| Crystal | Space group | Case | Functional | Remark | Result | experimental value |
|---|---|---|---|---|---|---|
| Nd3PbN | Pm-3m | - | DFT-HSE06 | doubtful: the cells may be in different spin or electronic states, so their differences needn't come from the stated change | magnetic moment 2.2 μB per atom | - |
| F-43m InAs(100) on Fm-3m PbS(100) | - | - | r2SCAN+rVV10 with HSE06 band edges | - | valence band offset ΔE_v (positive if lower in PbS) 0.198 eV | - |
| ordered GaTe0.5Se0.5 | R3m | (0001) in-plane biaxial strain of +3%, no out-of-plane cell relaxation | rev-vdW-DF2 | - | calculated band gap E_g 0.3 eV | GaTe0.5Se0.5 (alloy, monoclinic, C2/m): band gap = 1.8 eV (nanostructure, photoluminescence) |
| Ca2OBrI | C2/m | - | r2SCAN+D4 | - | average electron effective mass 0.87 m0 | - |